Computed values

[DFT-r2SCAN] barium orthotellurate in R3̄: shear modulus μ = 22.4 GPa, Young modulus = 62.5 GPa, Poisson ratio = 0.39, ρ_calc = 6.18 g cm⁻³, modulus of hydrostatic compression = 96.7 GPa, universal anisotropy index (5G_V/GR + KV/KR − 6) = 6.4
[DFT-r2SCAN] Hg₂Ta₃C₂ in R3̄m: ρ_calc = 15.25 g cm⁻³, energy above the convex hull of competing phases = 123 meV/atom, cohesive energy = 6.10 eV per atom, electronic DOS g(EF) = 0.42 per eV per atom
[DFT-r2SCAN] FeB-type zirconium monosilicide: average volume per atom = 17.7 Å³ per atom [experiment: volume 17.41 Å³/atom (diffraction)]
[DFT-PBEsol] MnRuP4 in P2/m, on the lattice of MnRuAs4: minimum optical phonon frequency ω_min at the Γ point (imaginary modes negative) = 165.5 cm-1
[DFT-r2SCAN] B2 RhSc in Pm3̄m: average volume per atom = 16.7 Å³ per atom [experiment: volume 16.45 Å³/atom (diffraction)]
[DFT-r2SCAN] Ce(CN2)Cl in P21/m: average volume per atom = 15.7 Å³ per atom
[DFT-HSE06] clinopyroxene ZnCaGe₂O₆, (001) surface, slab thickness = 5.2 Å: average distance from each atom to its closest neighbor = 1.798 Å, vertical distance between the film's topmost and bottommost nuclei = 4.704 Å, shortest interatomic contact = 1.690 Å
[GFN1-xTB (tight binding)] CuAg₇ in I4/mmm: average volume per atom = 18.3 Å³ per atom
[DFT-r2SCAN] Pd₂RhY₃ in P4/mmm: B0 = 102 GPa
[r2SCAN and r2SCAN+rVV10] GaInZnTeSe₃ in P1: max. EO coefficient rij = 5.34 pm/V, maximum n³r = 102 pm/V, max. EO figure of merit n³r/εr (εr parallel to the field) = 9.83 pm/V
[DFT-r2SCAN] AlIn₂Pd₈ in Immm: nearest-neighbour Pd–Al distance = 2.43 Å, nearest-neighbour Pd–In distance = 2.72 Å, minimum Pd–Pd interatomic distance = 2.76 Å
[PBE0] HfZrO4 in Pc, Si on Hf's site next to a vacancy of Zr, an ordered alloy (remark: the host may rearrange around Si_Hf–v_Zr(-1); Si_Hf–v_Zr can rearrange into a lower defect; the host may rearrange around v_Zr(-1); v_Zr can rearrange into a lower defect): pair binding energy (Si_{Hf}⁰ + V_{Zr}⁻ → (Si_{Hf}-V_{Zr})⁻, positive if bound) = 0.95 eV
[DFT-HSE06] BaSeF₆ in R3̄m: computed bandgap energy = 5.45 eV
[DFT-r2SCAN] FrAuCl3 in I4/mmm, Ni substituting for Au (4-fold site), 1 in 8: total magnetization of the cell = 1 μB, largest on-site spin moment = 1.079 μB
[DFT-r2SCAN] zinc blende boron arsenide, evaluated at temperature T = 600 K: third- to second-order force ratio F3/F2 in percent at classical thermal displacements = 15, percentage share of four-phonon interactions in the scattering of heat-conducting phonons = 43, coherence contribution to lattice thermal conductivity in percent = 0.00
[r2SCAN+rVV10] Ge5C2F2 in Cmcm: formation energy from the elements = -0.44 eV per atom
[r2SCAN+rVV10] MoZn4In7Sn4Sb16 in P-4, (112) surface: specific surface energy = 0.62 J/m2
[r2SCAN+rVV10] AuNb in P4/mmm: average volume per atom = 17.2 Å³ per atom
[DFT-r2SCAN] SnRhF₆ in P1̄: B0 = 29 GPa
[r2SCAN+rVV10] SnMgCu₂Te₄ in Pmn2₁: density of states effective mass for electrons = 0.68 m_0, effective density of states at the conduction band edge at 300 K = 1.4e+19 cm⁻³, energy of the next conduction band above the lowest one = 0.12 eV, effective mass (holes) = 0.77 m_0, density of states effective mass of holes = 0.97 m_0, effective density of states at the valence band edge at 300 K = 2.4e+19 cm⁻³
[DFT-r2SCAN] Pd₂MgLaSi₂ in P3̄m1: PDOS(EF) of lanthanum 5d orbitals per eV per atom of La = 0.82, PDOS(EF) of lanthanum 4f orbitals per eV per atom of La = 0.091, PDOS(EF) of palladium 4d orbitals per eV per atom of Pd = 0.26, PDOS(EF) of silicon 3p orbitals per eV per atom of Si = 0.58
[HISS] YPo in Fm3̄m, (001) surface, slab thickness = 6.2 Å: vacuum work function = 3.34 eV
[DFT-r2SCAN] AlZr₃C in Cmcm, (010) surface, top layer 2 Al, then 2 Zr: vacuum work function = 4.23 eV
[r2SCAN+rVV10] GaLa₃P in C2/m: density of states at the Fermi energy = 0.72 per eV per atom
[r2SCAN+rVV10 with HSE06 band edges] Mg₂BaSb₂ in P3̄m1, Li substitutional on Mg (Li_{Mg}), in the growth limit that most favours this defect: E_form (EF at midgap) = 0.24 eV
[r2SCAN+rVV10] C₁₄Cl₁₀ in P1̄: energy above hull (E_hull) = 159 meV/atom, cohesive energy = 5.05 eV per atom, ρ_calc = 2.17 g cm⁻³
[r2SCAN+rVV10] PoI in C2/m: average volume per atom = 41.0 Å³ per atom
[DFT-r2SCAN] SnIn₂Se₅ in P1 (remark: signs depend on the cell's orientation): NLO coefficient d11 = -42.6 pm/V, NLO coefficient d31 = -41.6 pm/V, NLO coefficient d13 = 37.1 pm/V, NLO coefficient d16 = 32.4 pm/V, NLO coefficient d23 = 30.6 pm/V, NLO coefficient d22 = -24.2 pm/V
[HISS] Pb3SnSeTe3 in R3m: computed bandgap energy = 0.81 eV
[DFT-r2SCAN] Y2MgHfN in P4/mmm: free-carrier plasma frequency = 3.40 eV, rms electron group velocity at EF = 3.41 ×10⁵ m/s, electrical resistivity times electron MFP = 15.3 ×10⁻¹⁶ Ω m², minimum plasma energy ħω_p = 3.35 eV, maximum plasma energy ħω_p = 3.43 eV, resistivity × MFP along the best axis = 15.1 ×10⁻¹⁶ Ω m²
[r2SCAN+U and HSE06] VBaSi₂O₇ in Cmcm: electronic dielectric constant = 2.97, ionic dielectric constant = 4.35, refractive index n = 1.72, birefringence Δn = 0.015, reflectance in the transparent region below the gap = 0.071, electronic polarisability = 13.8 Å³ per formula unit [experiment: VBaSi2O7 (suzukiite): refractive index 1.739 (at 589 nm, single value)]
[DFT-PBEsol] RhV₂ in Fd3̄m: B0 = 226 GPa